First-principles data

According to LDA, β-NiAl has an average DOS within approximately ±0.4 eV of the Fermi level of 0.436 states/eV per atom.
At the r2SCAN level, the 99Ru Mössbauer effect in Ta3Ru2 (P4/mmm) shows a ⟨δ⟩ relative to Ru metal of -0.02 mm/s.
At the r2SCAN level, AuHf3N2 (P63/mmc) shows a width of the energy range where the principal components of Re ε differ in sign of 0.00 eV and an average imaginary part of the interband relative permittivity (800–2500 nm) of 42.
At the r2SCAN level, CaSc2O4 (Cmcm) shows a lowest optical phonon frequency at Γ (imaginary shown as negative) of 88.55 1/cm, an isotropic average of the lattice thermal conductivity tensor at room temperature of 11.08 W m⁻¹ K⁻¹ and a mean κ_lat of the monoisotopic crystal at room temperature of 11.14 W m⁻¹ K⁻¹.
According to r2SCAN, TaMo3BeB3 (Amm2) has a Fermi-level DOS including spin-orbit effects of 0.41 per eV per atom.
According to PET-MAD-S 1.6 (machine-learned potential), SrAu6Si(11-20) (R-3m) (10.1 Å film) has a surface energy of 0.88 J m⁻².
According to r2SCAN, MgMnS2 (R3m) has an enthalpy of formation of -1.37 eV atom⁻¹.
At the r2SCAN level, SmCuP2(105) (I4/mmm) (terminated by half a plane of P over Cu) shows a mean tensile surface stress (τ_11 + τ_22)/2 of 0.4 N/m.
At the r2SCAN+rVV10 level, a self-trapped hole (STH) in Ba(AsF6)2 (P1) shows a trapping energy of 1.71 eV, an energy level above the valence band maximum of 4.03 eV, a lattice distortion energy of 2.32 eV and a hopping barrier of 0.75 eV.
At the r2SCAN+SOC level, conduction-band electrons in SrTeS2 (C2/c) (remark: The undoped crystal's own electrons and holes change the coefficient by 10 μV/K or more up to 10¹⁸ per cm³ at 900 K, and the second set's often at heavier doping and lower temperature too. Those values hang on the gap, and on giving electrons and holes the same relaxation time. r2SCAN usually makes a gap too narrow. HSE06 gives these bands a gap of 1.45 eV) shows a peak relaxation-time-normalized power factor at room temperature of 12 ×10¹⁰ W/(m K² s), a peak relaxation-time-normalized power factor at 600 K of 42 ×10¹⁰ W/(m K² s) and a peak relaxation-time-normalized power factor at 900 K of 80 ×10¹⁰ W/(m K² s).
According to r2SCAN, Sr2LaN2Cl(0001) (P-3m1) has a surface energy of 0.61 J m⁻².
According to r2SCAN with HSE06 band edges, a LaOs2 contact to Si(110) (remark: this method failed its lab check) has a Schottky barrier to the conduction band of 0.44 eV and a Schottky barrier to the valence band of 0.67 eV.
According to r2SCAN, Nb5GaSi2 (I4/mcm) has an average imaginary part of the interband relative permittivity (800–2500 nm) of 43.
According to r2SCAN, BaAu3Ga (P4/nmm) has a product of resistivity and electron mean free path along the least favourable axis of 39.0 ×10⁻¹⁶ Ω m².
At the r2SCAN level, K4BaF6 (R-3c) shows a potassium 3p occupation number per atom of 6.0, an occupied K 3p band center relative to the valence band maximum of -10.39 eV, a barium 5p occupation number per atom of 5.9, an occupied Ba 5p band center relative to the valence band maximum of -8.59 eV, a fluorine 2p occupation number per atom of 5.8 and an occupied F 2p band center relative to the valence band maximum of -0.72 eV.
At the r2SCAN+rVV10 level, AgBiSbS4 (Imma) shows an imaginary part of the interband dielectric function at 3 eV of 10 and an imaginary part of the interband dielectric function at 5 eV of 11.
According to HSE06, CoCu3 (I4/mmm) has a computed energy band gap of 0.00 eV.
At the r2SCAN level, Cu3Ga2Cr12Se24 (I-4m2) shows a logarithmic volume derivative of the magnetic moment of 0.53 and a modulus of hydrostatic compression of 69.6 GPa.
According to r2SCAN+SOC, TiCrAs (P-62m) has a Ti orbital magnetic moment (spin quantization axis along c) of -0.007 μ_B and an orbital moment μ_L of Ti for spins parallel to the a axis of -0.009 μ_B.
At the r2SCAN+rVV10 level, Cs2TlCd2Cl7 (I4/mmm) shows an energy separation between the two highest valence bands of 0.02 eV.
At the PBE0 level, orthorhombic SiP (Cmc2_1) (on the r2SCAN+rVV10 structure) shows a computed minimum direct band gap of 2.66 eV. As measured, SiP (Cmc21) has a band gap of 1.71 eV.
At the r2SCAN level, Pb2Y2O7 (Fd-3m) shows a shear modulus G of 79 GPa and an elastic modulus of 202 GPa.
At the r2SCAN+rVV10 level, SrSnOTe (Pnma) shows a conduction-band effective mass of 0.57 m₀.
According to r2SCAN, CrWN2 (Amm2) has a logarithmic volume derivative of the magnetic moment of 0.57 and a modulus of hydrostatic compression of 269 GPa.